DFT results

Within r2SCAN+rVV10, a-Sb–Te (30 at.% Sb and 70 at.% Te) (remark: a learned potential made the glass) is found to have a mass density of 5.888 g/cm^3, a Young's modulus E of 20.874 GPa, an average coordination number Z of 2.613, a mean bond distance of 2.904 Å and a per-atom formation energy of 0.023 eV atom⁻¹.
Within r2SCAN+U, MgUF5 [C2/c] is found to have an absolute local spin moment on U including SOC of 2.34 μ_B and a total spin mag. moment incl. SO coupling of 2.90 μB per formula unit.
Within r2SCAN meta-GGA, In2Zr3OF12 [R-3m] is found to have an inverse volume compressibility of 50.9 GPa.
The vacancy-Cl pair (v_Al–Cl_O) in corundum (Al2O3) was studied in HSE06 hybrid DFT (remark: Cl_O–v_Al(+3) can rearrange into a lower defect; Cl_O–v_Al can rearrange into a lower defect; v_Al(+2) can rearrange into a lower defect; the host may rearrange around v_Al(+2); v_Al can rearrange into a lower defect), where its complex binding energy (Cl_O^{+} + v_Al^{2+} ⇌ (Cl_O-v_Al)^{3+}, energy released on pairing) equals 2.53 eV.
Within r2SCAN with HSE06 band edges, Mo2B on diamond(001) (remark: this method failed its lab check) is found to have an n-type Schottky barrier height of 4.18 eV and a p-type Schottky barrier height of 1.12 eV.
Within r2SCAN meta-GGA, a-Si0.15As0.06Se0.79 (remark: a learned potential made the glass) is found to have a static relative permittivity of 7.138.
YMgNi2Ge2 [P-3m1] was studied in r2SCAN meta-GGA, where its ⟨q_Bader⟩(Y) equals 1.73 e, its ⟨q_Bader⟩(Mg) equals 1.61 e, its ⟨q_Bader⟩(Ni) equals -0.71 e and its ⟨q_Bader⟩(Ge) equals -0.96 e.
Sn(100) deposited on BaZrO3(110) was studied in r2SCAN+rVV10 (remark: this method failed a lab check: work of separation), where its work of separation equals 0.791 J/m^2.
C15H12CrN2O2S2 [P-1] was studied in HSE06 hybrid DFT, where its theoretical bandgap energy equals 3.05 eV.
LiCuGa2Se2S2 [C2] was studied in TASK, where its theoretical Eg (direct) equals 2.297 eV.
Within r2SCAN meta-GGA, Ba4CaMg5 [P4/mmm] is found to have a wavelength of the reflectance dip of 700 nm and a reflectance at the local minimum of the reflection spectrum of 49 %.
Ti2CuSi4 [Cmcm] was studied in r2SCAN meta-GGA, where its ρλ figure of merit along the worst transport axis equals 59.1 ×10⁻¹⁶ Ω m².
A neutral missing O atom (v_O) in Y2BiO2 [I4/mmm] (O-rich growth conditions) was studied in r2SCAN meta-GGA, where its formation energy before geometry optimization equals 6.77 eV.
Within r2SCAN+rVV10, 1L-WSSe (S side down) on a Cu(100) electrode is found to have an unrelaxed W_sep of 0.948 J/m^2, an interfacial spacing of 2.304 Å, a contact work function of 4.672 eV and a vacuum level change (sheet-covered minus bare surface) of -0.797 eV.
Within PET-OMat-S (machine-learned potential), SrPbCu2Sb2 [P-3m1] is found to have a frequency of the lowest Γ-point optical mode (negative values denote imaginary frequencies) of 38.08 cm^-1.
MgCo2As2 [Fmmm] was studied in HSE06 hybrid DFT, where its D(E) averaged from about 0.4 eV below to about 0.4 eV above EF equals 0.291 states/eV per atom, its spin polarization near the Fermi level equals 8.09 % and its maximum atom-resolved spin moment equals 0.952 μ_B.
Holes in KMgH9C2O10 [P-1] was studied in HSE06 + SOC (remark: The holes are so heavy that they may hop rather than move in bands, which the calculation assumes), where its maximum S²σ/τ at room temperature equals 4.4 ×10¹⁰ W/(m K² s), its maximum S²σ/τ at 600 K equals 2.8 ×10¹⁰ W/(m K² s) and its maximum S²σ/τ at 900 K equals 2.2 ×10¹⁰ W/(m K² s).
Within r2SCAN+U+rVV10, CrNpCl6 [C2/m] is found to have a ⟨q_Bader⟩(Cr) of 1.64 e, a ⟨q_Bader⟩(Np) of 2.15 e and a ⟨q_Bader⟩(Cl) of -0.63 e.
Within r2SCAN meta-GGA, Mg5TiZn6 [Cmmm] is found to have a plasma frequency of 4.20 eV, a Fermi velocity vF (rms) of 5.39 ×10⁵ m/s, an interconnect figure of merit ρλ of 16.9 ×10⁻¹⁶ Ω m², a plasma frequency along the direction where it is lowest of 3.86 eV, a largest principal plasma frequency of 4.73 eV and a ρλ product along the best axis of 14.6 ×10⁻¹⁶ Ω m².
In2Hf2O7 [C2/m] was studied in G0W0+BSE, where its refractive index at 589 nm including excitonic effects equals 1.930.
B4Al2N3P3 [C222] was studied in DFT (PBEsol), where its bulk modulus B equals 181 GPa.
Within r2SCAN meta-GGA, C16 Zr2Ni is found to have a volume per atom of 18.3 A^3/atom. When it is measured, the volume is 18.32 Å³/atom (diffraction).
Within r2SCAN meta-GGA, Cu2CdSiTeS3 [Cm] is found to have a stiffness matrix element C11 of 123 GPa, a stiffness matrix element C12 of 39.6 GPa, a stiffness matrix element C13 of 56.6 GPa, a stiffness matrix element C22 of 115 GPa, a stiffness matrix element C23 of 62.2 GPa and a stiffness matrix element C33 of 88.9 GPa.
AgMo6Se8 [R-3] was studied in r2SCAN meta-GGA, where its bulk modulus B equals 53 GPa.